First-principles data

We ran DFT-r2SCAN on rhombohedral rubidium iodate (RbIO3) (space group R3m) and found that its formation energy is -1.04 eV per atom. When K3MnSn2O7 (space group C2/c) is calculated with PBE+U, the largest spin moment on one atom is 3.790 μB. We ran DFT-r2SCAN on cubic Na4Sn3O8 (space group P4_132) and found that its volume is 13.0 Å³ per atom. When trigonal ScInAlN3 (space group P3m1) is calculated with MACE-MPA-0 (machine-learned potential), the shear modulus (Hill average) is 109.3 GPa, the Young's modulus (Hill average) is 278.5 GPa, the elastic constant C11 is 376.0 GPa, the elastic constant C12 is 145.1 GPa, the elastic constant C13 is 101.9 GPa and the elastic constant C33 is 395.0 GPa. We ran DFT-HSE06 on ThNI (space group P4/nmm) and found that its calculated least direct gap is 3.61 eV. We ran r2SCAN+rVV10 on cubic KAg (space group Fm-3m) and found that its magnetic moment is 0.00 μB per atom. When Nb3Ru2Al (space group P4/mmm) is calculated with DFT-r2SCAN, the density of states within about 0.2 eV of the Fermi level is 0.674 states/eV per atom, the Drude plasma energy (mean over directions) is 4.333 eV, the Drude plasma energy (in the basal plane) is 5.014 eV, the Drude plasma energy (along c) is 2.463 eV, the resistivity times mean free path, ρλ (mean over directions) is 12.09 10⁻¹⁶ Ω m² and the resistivity times mean free path, ρλ (in the basal plane) is 9.134 10⁻¹⁶ Ω m². When 3C-SiC (space group F-43m) is calculated with PBE+D3 (remark: doubtful), the volume is 10.3 Å³ per atom. Experimentally, it has a volume of 10.35 Å³/atom (diffraction). When monoclinic CNTS (Cu2NiSnS4) (space group C2) (double counting: fixed, kelvin: 600) is calculated with PBEsol+DMFT at 600 K with a fixed double counting, paramagnetic, the paramagnet's gap by DMFT is 0.0 eV, the mass enhancement by DMFT is 1.9, the electronic heat capacity coefficient γ by DMFT, per formula unit is 30.0 mJ/(mol K²), the paramagnet's largest lasting local moment along one axis by DMFT is 0.7 μB and the largest instantaneous local moment along one axis by DMFT is 1.10 μB. In the lab, Cu2NiSnS4 (phase not stated) shows an optical gap of 1.35 eV (direct, Cu-rich and Ni-poor film, Tauc plot). We ran DFT-PBE on cubic carbon (C) (space group Fd-3m) (at 8 GPa) and found that its Poisson's ratio (Hill average) is 0.081, its longitudinal speed of sound in a polycrystal is 18.17 km/s, its transverse speed of sound in a polycrystal is 12.27 km/s and its elastic Debye temperature is 2246 K. Experiment gives C (diamond, Fd-3m) at ambient pressure a Poisson's ratio of 0.07 (298 K), a longitudinal speed of sound of 18.21 km/s (derived from measured elastic constants), a transverse speed of sound of 12300 m/s, or 12.3 km/s and a Debye temperature of 1850 K (CVD diamond). When tetragonal aluminium arsenate (AlAsO4) (space group I4_1md) is calculated with DFT-r2SCAN, the reflectance at 58.4 nm by TDDFT is 24.7 %, the reflectance at 30.4 nm by TDDFT is 1.14 %, the depth of absorption at 58.4 nm by TDDFT is 4.8 nm and the depth of absorption at 30.4 nm by TDDFT is 22.2 nm. When tetragonal KTlTe2 (space group I4/mcm) is calculated with DFT-HSE06, the calculated band gap is 0.80 eV. We ran optB86b-vdW on monoclinic OH2Br2Cl2 (space group Cm) and found that its volume is 21.1 Å³ per atom. We ran r2SCAN+rVV10 on CsFeBr4 (space group P4/mmm) and found that its largest spin moment on one atom is 3.790 μB. When tetragonal CaPd2As2 (space group I4/mmm) is calculated with SCAN, the calculated band gap is 0.00 eV. Measurements on it find a band gap of 0 eV (a metal, no gap). When tetragonal K2BeFeF6 (space group I4/mmm) is calculated with r2SCAN+U, the formation energy is -2.98 eV per atom. We ran DFT-PBE on rhombohedral NiFe(11-20) surface (space group R-3m) (thickness t = 5.0 Å) and found that its density of states within about 0.2 eV of the Fermi level is 1.112 states/eV per atom, its spin polarisation near the Fermi level is -66.79 % and its largest spin moment on one atom is 2.961 μB. We ran DFT-r2SCAN on LiNbO3-type lithium metatantalate (remark: without LO-TO splitting) and found that its highest zone-center phonon is 917 cm⁻¹. We ran DFT-r2SCAN on Li2ZnB2O5 (space group Cm) and found that its volume is 10.0 Å³ per atom. When 2H-tantalum(IV) sulfide (space group P6_3/mmc) is calculated with r2SCAN+rVV10, the density is 6.96 g/cm³ and the states at Fermi level is 0.56 per eV per atom. Experiment gives it a density of 6.86 g/cm³ (hexagonal). When rhombohedral lead hafnium oxide (PbHfO3) (space group R3c) is calculated with DFT-r2SCAN, the calculated band gap is 3.49 eV. In experiments on PbHfO3 (perovskite, Pbam), the band gap is 3.4 eV (optical measurement). When B2 MgAg (space group Pm-3m) ((110)-plane biaxial strain: +2.4%, cell clamped out of plane) is calculated with DFT-PBEsol (remark: doubtful), the energy relative to the unstrained cell is 10.32 meV/atom. We ran Boltzmann equation in PBEsol on irarsite (IrAsS) (space group P2_13) (temperature: 300) and found that its mean lattice thermal conductivity in PBEsol at 300 K is 39.9 W/(m K). When monoclinic KMgGeSe3 (space group Cm) is calculated with DFT-PBE, the density is 3.67 g/cm³ and the cohesive energy is 3.23 eV/atom. We ran r2SCAN+rVV10 on rhombohedral Sn2GeBr6 (space group R-3m) and found that its formation energy is -0.69 eV per atom. We ran DFT-r2SCAN on rhombohedral Y2Ru2Te (space group R-3m) and found that its density is 6.90 g/cm³, its energy above competing phases is 49 meV/atom, its cohesive energy is 5.40 eV/atom and its states at Fermi level is 0.65 per eV per atom. We ran DFT-PBE on tetragonal MgIn2Ga (space group P4/nmm) and found that its bulk modulus is 38 GPa. When antiperovskite Ni3CdN is calculated with MACE-MPA-0 (machine-learned potential), the volume is 11.6 Å³ per atom. In the lab, it shows a volume of 11.40 Å³/atom (diffraction). When TaSi2C3 (space group Imm2) is calculated with DFT-r2SCAN, the calculated band gap is 0.00 eV. When a sheet of As (space group Cmce) (2 layers) is calculated with PBE+D3(BJ) (remark: doubtful: the gap is so narrow that the bands may be crossed or inverted), the calculated band gap is 0.06 eV. In the lab, bulk As (black arsenic, Cmce) shows a band gap of 0.3 eV (direct, bulk). When Au2CuIn (space group P3m1) is calculated with DFT-PBEsol, the lowest optical phonon at the zone centre (negative if imaginary) is 49.31 cm⁻¹. When Y3InB (space group Pm-3m) is calculated with DFT-r2SCAN, the density is 5.06 g/cm³, the energy above competing phases is 83 meV/atom, the cohesive energy is 4.59 eV/atom and the states at Fermi level is 0.96 per eV per atom.